Simulation summary

formula, space group, case, expt., method, remark, computed min. direct gap [eV]
marcasite-type iron diselenide, Pnnm, at 2 GPa, -, PBE, -, 0.990
SrMg2Bi2, P-3m1, -, -, HSE06@PBE, -, 1.178
alpha-germanium telluride, -, at 1 GPa, -, B3PW91, -, 1.389
Al2 N3 Sc1, P3m1, under uniaxial strain of +3% in the [0001] direction, -, GW (G₀W₀@PBE), -, 4.138
rutile magnesium fluoride, -, at 4 GPa, MgF2 (P42/mnm) at ambient pressure: band gap = 12.0 eV, HSE06@PBE, -, 9.548
Al1 Cu2 Ga1 O4, P-3m1, biaxially strained by +2.4% in the (0001) plane, -, PW91, -, 2.031
wurtzite boron nitride, -, biaxially strained by +1.5% in the (0001) plane, "BN (hexagonal (layered), P63/mmc): smallest direct gap = 6.42 eV (film, 300 K, photocurrent excitation spectroscopy)", GW (G₀W₀@PBE), -, 9.921
orthorhombic barium chloride, -, -, -, PBE0@PBE, -, 7.100
Al2 B1 P3, I-4m2, "uniaxial [100] strain of +1%, laterally clamped", -, PBEsol, -, 0.845
Pb3 S3 Se2 Zn2, Cm, -, -, mBJ, -, 1.990
lead(II) sulfide, Fm-3m, lattice fixed to that of PbSe, "unstrained PbS (rocksalt, Fm-3m): smallest direct gap = 0.41 eV (300 K)", PBEsol, -, 0.530
HgBr2, R-3m, -, HgBr2 (Cmc21): band gap = 3.6 eV (diffuse reflectance), HSE06, -, 2.531
Hg1 Te3 Zn2, P3m1, "(11-20) surface plane, thickness t = 8.8 Å", -, HSE06@PBE, -, 2.034
B1 Ga2 N4 Y1, P3m1, -, -, r2SCANh, -, 2.626
rhombohedral BTO, R3m, "(0001) in-plane biaxial strain of +2.4%, no out-of-plane cell relaxation", "unstrained BaTiO3 (tetragonal, P4mm): smallest direct gap = 3.05 eV (single crystal, 298 K, from k^2 extrapolation, optical absorption edge)", r2SCANh, -, 4.441
Al1 B2 N3, I-4m2, -, -, HSE06@PBE, -, 5.015
Al1 Ga2 N3, P3m1, biaxially strained by +2% in the (0001) plane, "Al1 Ga2 N3 (alloy, P63mc): band gap = 4.09 eV (film, photoluminescence peak)", r2SCAN, -, 2.553
wurtzite magnesium telluride, -, "(11-20) surface plane, thickness t = 6.8 Å", "bulk MgTe (β, wurtzite, P63mc): band gap = 3.49 eV (direct)", LDA, -, 2.804
Pb4 Se5 Sn1, I4/mmm, -, -, HSE06, "doubtful: the step to a band edge, which was taken from another method's bands, may not hold here", 0.216
Mg2 N2 Sr1, P-3m1, biaxially strained by +0.8% in the (0001) plane, -, LDA, -, 1.980
indium nitride, -, biaxially strained by +1.5% in the (0001) plane, "unstrained InN (P63mc): band gap = 0.7 eV (300 K, direct)", r2SCANh, -, 0.635
Si1 Sn1, P-6m2, -, -, PBE0, -, 1.379
titanium dioxide, P6222, "(11-20) surface plane, thickness t = 12.4 Å", "bulk TiO2 (anatase, I41/amd): smallest direct gap = 3.98 eV (experiment quoted from earlier work)", HSE06, -, 4.776
C2 Si1, P3m1, -, -, HSE03, -, 3.949
YScAlN3, P3m1, -1% biaxial strain in the (0001) plane, -, RPBE, -, 1.490
cubic KTO, -, at 2 GPa, "KTaO3 (Pm-3m) at ambient pressure: smallest direct gap = 4.15 eV (295 K, spectroscopic ellipsometry)", HSE06@PBE, -, 4.584
K1 Na1 Te1, P4/nmm, -, -, HSE06, -, 2.863
Ga3AlP4, P-4m2, on the lattice of Ga3AlAs4, -, LDA, -, 1.163
Cd1 Se2 Zn1, P3m1, "uniaxial [1-100] strain of -3%, laterally clamped", "unstrained Cd1 Se2 Zn1 (alloy, F-43m): band gap = 2.1 eV (experimental value quoted from Adachi's 2009 compilation)", HSE06@PBE, -, 1.620
2H-tungsten diselenide, P63/mmc, under uniaxial strain of +1.6% in the [1-100] direction, "unstrained WSe2 (2H, P63/mmc): smallest direct gap = 1.71 eV (77 K, A exciton transition energy, exciton binding not added)", PBE+D3(BJ), -, 1.483
rock-salt MgSe, Fm-3m, at 6 GPa, "MgSe (zinc blende, F-43m) at ambient pressure: band gap = 4.05 eV (300 K)", GW (G₀W₀@LDA), -, 4.224
Al1 In2 P3, I-4m2, -, -, r2SCAN+D3(BJ), -, 1.872